Experimental results

Be2B (CaF2 type, Fm-3m, 12 atoms per cell) | lab-measured | conventional cell volume 102 Å³, or 8.50 Å³ per atom
SrO (rock-salt, Fm-3m, 8 atoms per cell) | lab-measured | conventional cell volume 136.9 Å³, or 17.11 Å³ per atom
ZrZn2 (MgCu2 (C15) type, Fd-3m, 24 atoms per cell, at 35 at.% Zr) | lab-measured | conventional cell volume 404.5 Å³, or 16.86 Å³ per atom
BaCN2 (tetragonal, I4/mcm, 16 atoms per cell, single crystal, 302 K, single-crystal XRD) | lab-measured | conventional cell volume 261.1 Å³, or 16.32 Å³ per atom
Sb2Au (Fm-3m, Z = 4, diffraction) | lab-measured | conventional cell volume 294.9 Å³, or 24.57 Å³ per atom
PrVO4 (zircon, I41/amd, Z = 4, 300 K, neutron powder diffraction) | lab-measured | conventional cell volume 350.6 Å³, or 14.61 Å³ per atom
Be3Al2Si6O18 (beryl, P6/mcc, Z = 2) | lab-measured | conventional cell volume 673.6 Å³, or 11.61 Å³ per atom
Zr (bcc, Im-3m, 2 atoms per cell) | lab-measured | conventional cell volume 47.05 Å³, or 23.52 Å³ per atom
BaNiN (Pnma, Z = 12, diffraction) | lab-measured | conventional cell volume 716 Å³, or 19.89 Å³ per atom
C14H18CdO12S2 (P-1, 47 atoms per cell, 295 K, diffraction) | lab-measured | conventional cell volume 467.4 Å³, or 9.94 Å³ per atom
CuB2P2H6O12 (Pbca, Z = 4, 193 K, diffraction) | lab-measured | conventional cell volume 879.4 Å³, or 9.56 Å³ per atom
CaB6 (Pm-3m, 7 atoms per cell) | lab-measured | conventional cell volume 71.55 Å³, or 10.22 Å³ per atom